First-principles data

At the r²SCAN level, beta-PbO₂ [P4₂/mnm] (at 600 K) shows a lattice thermal conductivity of 5.8 W/(m K), an isotopically pure lattice thermal conductivity of 5.8 W/(m K), a lattice thermal conductivity in 100 nm grains of 4.7 W/(m K), a lattice thermal diffusivity of 2.1 mm²/s, an isochoric heat capacity of 2.78 MJ/(m³ K) and a heat capacity weighted anharmonic linewidth percent of frequency of 4.8.

Experiment gives RuGa2 (Fddd) a thermal conductivity of 7 W/(m K) (polycrystal, 95% dense, 295 K, laser flash). At the r²SCAN level, orthorhombic RuGa₂ [Fddd] (at 300 K) shows a lattice thermal conductivity of 7.6 W/(m K), an isotopically pure lattice thermal conductivity of 7.8 W/(m K), a lattice thermal conductivity in 100 nm grains of 5.3 W/(m K), a lattice thermal diffusivity of 2.7 mm²/s, an isochoric heat capacity of 2.77 MJ/(m³ K) and a heat capacity weighted anharmonic linewidth percent of frequency of 1.1.

According to r²SCAN, trigonal Ba₃MgRu₂O₉ [P-3m1] (at 600 K) has a lattice thermal conductivity (a) of 3.4 W/(m K), a lattice thermal conductivity (b) of 3.4 W/(m K) and a lattice thermal conductivity (c) of 3.1 W/(m K).

At the r²SCAN level, ordered Hf₀.₅Zr₀.₅O₂ [P-1] (at 300 K) shows a lattice thermal conductivity (a) of 9.9 W/(m K), a lattice thermal conductivity (b) of 11 W/(m K) and a lattice thermal conductivity (c) of 8.9 W/(m K).

At the r²SCAN level, rhombohedral Sr₂Zr₇O₁₆ [R-3] (at 600 K) shows a lattice thermal conductivity of 3.3 W/(m K), an isotopically pure lattice thermal conductivity of 3.3 W/(m K), a lattice thermal conductivity in 100 nm grains of 2.8 W/(m K), a lattice thermal diffusivity of 1.1 mm²/s, an isochoric heat capacity of 3.02 MJ/(m³ K) and a heat capacity weighted anharmonic linewidth percent of frequency of 5.1.

According to r2SCAN+rVV10, monoclinic Ga₃AsTeSe₂ [Cm] (at 300 K) has a lattice thermal conductivity (a) of 6.3 W/(m K), a lattice thermal conductivity (b) of 9.3 W/(m K) and a lattice thermal conductivity (c) of 6.1 W/(m K).

According to r2SCAN+rVV10, trigonal BaSr₂Bi₂ [P-3m1] (at 300 K) has a lattice thermal conductivity (a) of 1.4 W/(m K), a lattice thermal conductivity (b) of 1.4 W/(m K) and a lattice thermal conductivity (c) of 1.7 W/(m K).

According to r2SCAN+U, trigonal NiSbAsO₆ [P-31c] (at 300 K) has a lattice thermal conductivity of 13 W/(m K), an isotopically pure lattice thermal conductivity of 13 W/(m K), a lattice thermal conductivity in 100 nm grains of 7.6 W/(m K), a lattice thermal diffusivity of 4.7 mm²/s, an isochoric heat capacity of 2.76 MJ/(m³ K) and a heat capacity weighted anharmonic linewidth percent of frequency of 1.0.